Computed values

r2SCAN predicts that tetragonal Mn2CoZn (No. 99) (+1.5% (100) biaxial strain) (remark: without LO-TO splitting) has a highest zone-center phonon frequency of 253 cm-1.
PBEsol+D3(BJ) gives alpha-N (Pa-3) (at 3 GPa) (remark: without LO-TO splitting) a highest zone-center phonon frequency of 2368 cm-1. Experiment gives N2 (Pa-3) at ambient pressure a highest zone-centre phonon of 2328 cm⁻¹ (Raman).
r2SCAN predicts that monoclinic SiO2 (No. 14) (-0.75% (100) biaxial strain) (remark: without LO-TO splitting) has a highest zone-center phonon frequency of 1199 cm-1. Experiment gives unstrained SiO2 (rutile (stishovite), P42/mnm) a highest zone-centre phonon of 967 cm⁻¹ (Raman scattering).
PET-MAD-S 1.6 (machine-learned potential) predicts that monoclinic Ti3Ta7 (No. 12) (remark: without LO-TO splitting) has a highest zone-center phonon frequency of 214 cm-1.
PBEsol predicts that MgLaPtAu (R3m) (remark: without LO-TO splitting) has a highest zone-center phonon frequency of 285 cm-1.